Simulation summary

C8H2Cl5N (P21/m)
functional: r²SCAN+rVV10
V/N: 16 Å³/atom
experiment: volume = 16.51 Å³/atom (299 K, diffraction)

La2TlIn (No. 123), (111) face
functional: r2SCAN meta-GGA
surface energy: 0.8 J/m^2

Sc2IrAu (P4/mmm)
functional: r2SCAN meta-GGA
g(EF): 0.47 per eV per atom

CsNaMoCl6 (No. 149)
functional: r²SCAN+rVV10
E_f: -1.7 eV atom⁻¹

Ca2AuAs (No. 160), lattice parameters set to Ba2AuAs values
functional: SCAN0
computed energy gap: 2.3 eV

EuPS3 (P21/c), at 300 K
functional: r2SCAN meta-GGA
κL,a: 1.4 W m⁻¹ K⁻¹
κL,b: 1.7 W m⁻¹ K⁻¹
lattice thermal conductivity along [001]: 1.7 W m⁻¹ K⁻¹

Cs3AuPo (No. 176)
functional: r²SCAN+rVV10
principal component of the electric field gradient at the cesium site: -5.50 ×10²¹ V/m²
quadrupole asymmetry parameter for cesium: 0.32
abs(CQ) for Cs: 0.456 MHz
frequency of the uppermost Cs NQR line: 0.097 MHz
principal component of the electric field gradient at the polonium site: -9.42 ×10²¹ V/m²
quadrupole asymmetry parameter for polonium: 0.00

Pb4SnSSe4 (No. 160)
functional: DFT (PBEsol)
lowest zone-center optical phonon frequency (negative if imaginary): 31.72 cm^-1

Cr2TiO8 (C2/m)
functional: r²SCAN+rVV10
E_f: -2.2 eV atom⁻¹

BaIrPdO6 (No. 149), (0001) biaxial strain, ε = -0.8%
functional: DFT (PBEsol)
lowest zone-center optical phonon frequency (negative if imaginary): 87.99 cm^-1

K3H2F (No. 71)
functional: r2SCAN meta-GGA
V/N: 21 Å³/atom

LiMgPtGe (No. 216)
functional: r2SCAN meta-GGA
CIELAB lightness L*: 53
CIELAB a*: 37
CIE 1976 b* coordinate: -17
CIELAB chroma C*: 41